First-principles data

Fe₂NiO₄ in Pmma by r2SCAN+U => stabilisation energy of spiral magnetic order with respect to the lowest-energy collinear order 2.9 meV per magnetic atom
Cs₂HfS₃ in Cmcm, at T = 300 K by r2SCAN+rVV10 => phonon frequency below which 50% of the heat is carried for a grain size of 100 nm 63 1/cm, phonon frequency below which 90% of the heat is carried for a grain size of 100 nm 304 1/cm
C₂₉H₂₀CoN₂O₃P in C2 by r2SCAN+rVV10 => number of electrons in occupied 2p states per C atom 2.8, centroid of the occupied C 2p PDOS (E_VBM = 0) -4.40 eV, number of electrons in occupied 3p states per P atom 2.2, centroid of the occupied P 3p PDOS (E_VBM = 0) -5.45 eV, number of electrons in occupied 2p states per O atom 4.4, centroid of the occupied O 2p PDOS (E_VBM = 0) -6.10 eV
PdZn₈ in I4/mmm by r²SCAN => palladium electric field gradient (Vzz) 1.22 ×10²¹ V/m², quadrupole asymmetry parameter for palladium 0.00, unsigned quadrupole coupling constant (QCC) of Pd 19.5 MHz, highest-frequency Pd NQR line 5.86 MHz
Na2ZrSb2Se6 in C2/m by r2SCAN+rVV10 => conduction-band effective mass along a 0.49 m_0, b-axis electron effective mass 1.1 m_0, me* (⊥ ab) 12 m_0
Ba₂Mg₁₂Si₇ in P-3 by r²SCAN => conduction-band effective mass 0.52 m_0
BaS₄Sm₂ in Pnma, at T = 300 K by r2SCAN+rVV10 => phonon frequency below which 50% of the heat is carried for a grain size of 100 nm 55 1/cm, phonon frequency below which 90% of the heat is carried for a grain size of 100 nm 108 1/cm
FePtPdNi in I-4m2 by PET-OMat-S (machine-learned potential) (remark: without LO-TO splitting) => ω_max(Γ) 244 1/cm
ordered Bi₃Te₃.₅S₀.₅ in Cm by LDA => electronic DOS in a window of about ±0.4 eV centered on the Fermi energy 0.414 states/eV per atom
FNiSb in Pmmn by r²SCAN => resistivity × MFP, worst axis 24.2 ×10⁻¹⁶ Ω m², spin polarization P of the electric current 8 %
CuF₂MnO₂ in Cmmm by r2SCAN+U+rVV10 => volume dependence of the magnetic moment, ∂ln m/∂ln V 0.09, bulk modulus under hydrostatic loading 63.0 GPa
FO₄PV in P-1 by r2SCAN+U => calculated direct band gap 0.97 eV
α-Al₂O₄Sr, at T = 600 K by r²SCAN => median mean free path Λ of thermal energy carriers 11 nm, median vg (heat carriers) 3.0 km s⁻¹, median τ of heat-carrying phonons 3.2 ps
CaLaAg2 in Fm-3m by r²SCAN => number of electrons in occupied 5d states per La atom 2.7, La 5d-band center vs. EF (occupied states) -1.61 eV, number of electrons in occupied 4f states per La atom 0.1, La 4f-band center vs. EF (occupied states) -1.93 eV, number of electrons in occupied 4d states per Ag atom 9.8, Ag 4d-band center vs. EF (occupied states) -5.05 eV
Li₃N in Pm-3m, +1% [001] uniaxial strain by WC => V/N 15 Å³/atom; vs observed: unstrained Li3N (P6/mmm): volume = 11.36 Å³/atom (diffraction)
ordered In₀.₂₅Al₀.₇₅P₀.₇₅Sb₀.₂₅ in P3m1 by LDA => shear modulus (VRH average) 38.28 GPa, E_VRH 97.82 GPa, C11 128.9 GPa, C12 49.35 GPa, C13 37.66 GPa
AlO₃Sm in Pnma by HSE (remark: 4f moments left out) => net magnetization 0.0 μ_B/atom
F₅KNaNbO(100) surface in P4/nmm, 6.0 Å thick film by PBEsol+DMFT => largest screened d-shell local moment in the paramagnetic phase 0.056 μ_B, largest instantaneous d-shell moment m_inst 1.266 μ_B
Ca₃HfO₉Si₂ in P2₁/c by r2SCAN shifted to the HSE06 gap => b-axis refractive index at 589 nm 1.74, n (λ = 589 nm, E at 30° to c) 1.75, index of refraction at 29° to the a-axis for a wavelength of 589 nm 1.76
CsH(100)/BaSiF₆(10-10) heterointerface by r2SCAN+rVV10 with HSE06 band edges => valence band lineup (CsH measured from BaSiF₆) 5.88 eV, conduction band lineup (CsH measured from BaSiF₆) -1.21 eV
CuGa₂Ni₂RuV₂ in C222 by r²SCAN => electronic DOS in a window of about ±0.2 eV centered on the Fermi energy 0.760 states/eV per atom
LaYBi2 in R-3m, Si substituting for Bi, 1 in 14 by r²SCAN => cell parameter a 4.574 angstrom, lattice constant c 22.33 angstrom, average distance from the dopant site to its 6 nearest neighbors 3.071 angstrom, relative variation of the volume per atom -1.422 %
CHfTi in Pmmn by r²SCAN => reflectance at a wavelength of 450 nm 43 %, reflectance at a wavelength of 550 nm 46 %, reflectance at a wavelength of 633 nm 46 %, reflectance at a wavelength of 650 nm 47 %
BiInTe₃ in P2₁/m by HSE06 with spin–orbit coupling => ratio of electrical conductivity to relaxation time along the highest-conductivity axis at 300 K without doping 0.030 ×10¹⁸ per Ω m s, ratio of electrical conductivity to relaxation time along the highest-conductivity axis at 600 K without doping 0.90 ×10¹⁸ per Ω m s, ratio of electrical conductivity to relaxation time along the highest-conductivity axis at 900 K without doping 3.3 ×10¹⁸ per Ω m s, undoped conductivity-to-relaxation-time ratio in the second most conductive principal direction at 300 K 0.026 ×10¹⁸ per Ω m s, undoped conductivity-to-relaxation-time ratio in the second most conductive principal direction at 600 K 0.75 ×10¹⁸ per Ω m s, undoped conductivity-to-relaxation-time ratio in the second most conductive principal direction at 900 K 2.6 ×10¹⁸ per Ω m s
AlGe₄Y₄ in C2/m by r²SCAN => V/N 22 Å³/atom
Cl₄CsLiMn in P2₁/m by r2SCAN+U+rVV10 shifted to the HSE06 gap => b-axis refractive index at 589 nm 1.68, n (λ = 589 nm, E at 18° to c) 1.68, index of refraction at 33° to the a-axis for a wavelength of 589 nm 1.71
F₂K₉O₃₂Si₁₂Sm₃ in P-1 by r²SCAN => average volume of potassium atoms by Bader partitioning 20.6 Å3, average volume of samarium atoms by Bader partitioning 15.6 Å3, average volume of silicon atoms by Bader partitioning 2.8 Å3, average volume of oxygen atoms by Bader partitioning 17.6 Å3, average volume of fluorine atoms by Bader partitioning 20.5 Å3
Rb3V2Cl9 in P63/mmc by r2SCAN+U+rVV10 => Nv at 300 K 2.1e+20 cm^-3, splitting between the top valence band and the next same-spin band 0.00 eV, ΔE to VB top of opposite spin 1.07 eV
F₆NiSn₂ in P-3 by r2SCAN+U+rVV10 => Pugh ratio (K/G) 1.63, longitudinal elastic wave velocity (vl) 3.28 km s⁻¹, shear sound velocity 1.91 km s⁻¹, average sound velocity 2.11 km s⁻¹, θD 262 K, κL,min 0.68 W m-1 K-1
MnSb₂Te₄ in C2/m by r2SCAN+rVV10 => splitting between the top valence band and the next same-spin band 0.06 eV
ScCu8Au3 in P3m1 by r²SCAN => interband part of Im ε(ω) at a photon energy of 0.5 eV 136, interband part of Im ε(ω) at a photon energy of 0.75 eV 86, interband part of Im ε(ω) at a photon energy of 1 eV 51, interband part of Im ε(ω) at a photon energy of 1.25 eV 31, interband part of Im ε(ω) at a photon energy of 1.5 eV 21, interband part of Im ε(ω) at a photon energy of 2 eV 16
BO₃S₃Y₃ in P-1, at T = 300 K by r²SCAN => phononic part of the thermal conductivity for heat flow along the crystallographic a axis 3.7 W m-1 K-1, b-direction phonon thermal conductivity kph 2.7 W m-1 K-1, κ_lat (c axis) 3.0 W m-1 K-1